- tetragonal Ag2MgGeTe4 (#82): r2SCAN+rVV10 net spin moment 0.0 μB/atom
- TiV2PdN (P4/mmm): r2SCAN meta-GGA net spin moment 0.0 μB/atom
- orthorhombic Y3ScPd2 (#71): r2SCAN meta-GGA net spin moment 0.0 μB/atom
- orthorhombic LaZnSiSb (#35): r2SCAN+rVV10 net spin moment 0.0 μB/atom
- double perovskite Ba2InTaO6: r2SCAN meta-GGA net spin moment 0.0 μB/atom
- rhombohedral SrCaHf2O6 (#148): r2SCAN meta-GGA net spin moment 0.0 μB/atom
- B35 CoSn: r2SCAN meta-GGA net spin moment 0.0 μB/atom
- tetragonal Mn8Co13Sb8 (#119): r2SCAN meta-GGA net spin moment 1.4 μB/atom
- TaMnCo4 (F-43m): r2SCAN meta-GGA net spin moment 1.5 μB/atom
- tetragonal Rb2Pu2O5 (#123): r2SCAN meta-GGA net spin moment 0.0 μB/atom
- rhombohedral Na2(BH4)Br (#160): r2SCAN meta-GGA net spin moment 0.0 μB/atom
- hexagonal AsF5 (#194): r2SCAN+rVV10 net spin moment 0.0 μB/atom
- orthorhombic FeAu3 (#59): AM05 net spin moment 0.8 μB/atom; vs measured: FeAu3 (alloy, Fm-3m): saturation moment per atom = 0.725 μB
- monoclinic Sr5Si7 (#11): r2SCAN+rVV10 net spin moment 0.0 μB/atom
- alpha-MnS: OFR2 (remark: in its own antiferromagnetic order) net spin moment 0.0 μB/atom
- Cu4PtO5 (P2/m): r2SCAN meta-GGA net spin moment 0.0 μB/atom